With RPBE, we obtain for Hf2TiNbN4 (I-4m2) a density of states N(E) averaged over approximately EF ± 0.2 eV of 0.446 states/eV per atom.

Calculations on calcite-type scandium orthoborate (pressurized to 3 GPa) with PET-MAD-S 1.6 (machine-learned potential) yield a mean phonon thermal conductivity κph at a temperature of 300 K of 17.09 W m⁻¹ K⁻¹, a κL (⊥ c, 300 K) of 16.79 W m⁻¹ K⁻¹, a phonon thermal conductivity along the c-axis at room temperature of 17.68 W m⁻¹ K⁻¹ and a lattice thermal conductivity (κxx + κyy + κzz)/3 at room temperature with one isotope per element of 17.24 W m⁻¹ K⁻¹. In the lab, ScBO3 (R-3c) at ambient pressure shows a thermal conductivity of 23 W/(m K) (along c, 300 K, absolute steady-state longitudinal heat flow).

With PBE+D4, we obtain for smithsonite (ZnCO3) (R-3c) (remark: doubtful: it includes the strain energy of another functional's geometry) an enthalpy of formation of -1.5 eV atom⁻¹. Experiment gives ZnCO3 (R-3c) a formation enthalpy of -812.78 kJ/mol (298.15 K).

Calculations on LiZnAsO3 (P-1) with DFT (r2SCAN) yield a calculated density of 4.09 g/cm3, an E_hull (compound itself excluded from the hull) of 29 meV per atom and an E_coh per atom of 4.11 eV atom⁻¹.

Calculations on Li4HI3 (Pm-3m) with PET-OMAD-S (machine-learned potential) (remark: doubtful: the cell and its end members may not have kept one structure) yield an alloy formation enthalpy from the Fm-3m parent compounds LiH and LiI of 163.8 meV per atom.

With DFT (r2SCAN), we obtain for Li6O2(O2) (P31) a cell volume per atom of 9 Å3/atom.

With DFT (r2SCAN), we obtain for antifluorite Li6CoO4 a cell volume per atom of 9 Å3/atom.

With DFT-PBEsol, we obtain for LiCdInS2 (lithium cadmium indium sulfide) (R3m) an ε(0) of 18.

Calculations on B2SeS2 (P1) with r2SCAN+rVV10 yield an enthalpy of formation of -0.3 eV atom⁻¹.

Calculations on a (010) slab of M'-yttrium orthotantalate (film thickness 16.6 Å) with MACE-MPA-0+D3(BJ) (machine-learned potential) yield a surface energy γ of 0.9 J/m2.

Calculations on Lu2O2S (lutetium oxysulphide) (P63/mmc) with DFT (r2SCAN) yield a calculated density of 8.93 g/cm3, an E_hull (compound itself excluded from the hull) of -92 meV per atom and an E_coh per atom of 6.91 eV atom⁻¹. In experiments on Lu2O2S (P-3m1), the density is 8.9 g/cm³.

Calculations on hexagonal BiPO4 (P3121) with r2SCAN, of the electrons alone, at long wavelengths yield a RI of 1.846 and an optical birefringence of 0.090.

With DFT (r2SCAN), we obtain for PaB12 (protactinium boride) (Fm-3m) (wavelength: 633, thickness: 10) a lowest plasma energy Ep over electric-field directions of 4.56 eV, a reflectivity R(λ = 633 nm) of 31 %, a LSPR quality factor −ε′/ε″ (λ = 633 nm) of 0.00, a perceptual lightness L* of 65, a CIELAB a* of -3 and a CIELAB yellow-blue coordinate b* of -6.

With DFT-PBEsol, we obtain for KLiSe (P4/nmm) a lattice constant a of 4.458 angstrom, a cell parameter along the c axis of 7.187 angstrom, a calculated density of 2.907 g/cm3, a mean NN distance of 2.855 angstrom, a shortest K–neighbor distance in the first coordination shell of 3.303 angstrom and a longest center-to-vertex distance in the K coordination polyhedron of 3.351 angstrom. When it is measured, a = 4.517, c = 7.241 Å (diffraction).

Calculations on LaY4Co4 intermetallic (P-3m1) with DFT-PBEsol yield a cell volume per atom of 23 Å3/atom.

With an independent-particle absorption spectrum (r2SCAN+D4, shifted to HSE06's gap), we obtain for ThTe2Br2 (P-1) (remark: by direct transitions alone, 0.11 eV above the indirect gap) an absorption onset (α = 1 μm⁻¹) of 2.01 eV.

Calculations on LiMnNiSi (lithium manganese nickel silicide) (F-43m) with DFT (r2SCAN) yield a calculated density of 5.31 g/cm3, an E_hull (compound itself excluded from the hull) of 24 meV per atom, an E_coh per atom of 3.92 eV atom⁻¹ and a total density of states (TDOS) at EF of 0.16 per eV per atom.

Calculations on Ba3Ta2O8 (barium tantalum oxide) (R-3) with DFT-PBE yield a computed direct gap Eg^dir of 4.64 eV.

Calculations on hexagonal close-packed titanium (pressurized to 12 GPa) with revPBE yield an out-of-plane (c-axis) ρλ product of 8.972 10⁻¹⁶ Ω m².

With r2SCAN+D4, we obtain for Ge4SbTe5 (GST415) (I4/m) a cell volume per atom of 27 Å3/atom.

With DFT (r2SCAN), we obtain for Gd(CN2)F (Cmcm) a computed energy gap of 3.0 eV.

With PBE+D3, we obtain for BaSeS (Cc) a cell volume per atom of 31 Å3/atom.

Calculations on BaAcAgO3 (barium actinium silver oxide) (R3m) with DFT (r2SCAN) yield an enthalpy of formation of -2.4 eV atom⁻¹.

With DFT-PBEsol, we obtain for NaNbS2 (P63/mmc) (-1% uniaxial strain along [0001]) (remark: without LO-TO splitting) a maximum zone-center phonon frequency (no LO-TO splitting) of 421 cm^-1.

With DD-r2SCANH with spin-orbit coupling, we obtain for Li2HfF6 (P-31m) an energy by which the lowest direct gap exceeds the band gap with the DD-r2SCANH functional of 0.15 eV.

Calculations on Zr2SnO5 (zirconium tin oxide) (P21/c) with r2SCAN with independent particles and HSE06's gap, where absorption reaches 1 per μm (remark: by direct transitions alone, 0.20 eV above the indirect gap) yield an absorption onset (α = 1 μm⁻¹) of 3.40 eV.

Calculations on Hg3Au2S4 (Pban) with r2SCAN+rVV10 yield a calculated density of 8.22 g/cm3, an E_hull (compound itself excluded from the hull) of 52 meV per atom and an E_coh per atom of 2.60 eV atom⁻¹.

With PET-OMat-S (machine-learned potential), we obtain for ZnPt intermetallic (P-6m2) a lowest optical-branch frequency at the BZ center (negative for an imaginary mode) of 108.6 cm^-1.

With r2SCAN+D4, we obtain for GeTe3I2 (P-3m1) a minimum VB1–VB2 splitting over states near the VBM of 0.39 eV, a lowest hole effective mass in any crystal direction of 0.54 m0, a maximum eigenvalue of the hole effective-mass tensor of 10.12 m0, an energy separation between the highest and second-highest valence bands at the VBM k-point of 0.57 eV and an average in-plane me* of 0.14 m0.

Calculations on Li3LuF6 (lithium lutetium fluoride) (R3) with r2SCAN, of the electrons alone, at long wavelengths yield an optical birefringence of 0.013 and a RI of 1.467.

With DFT (r2SCAN), we obtain for KFeHgAs (potassium iron mercury arsenide) (P4/nmm) an enthalpy of formation of -0.3 eV atom⁻¹.

Calculations on VFeBe4 (P-3m1) with DFT (r2SCAN) yield an elastic shear modulus of 153.3 GPa and an E-modulus of 338 GPa.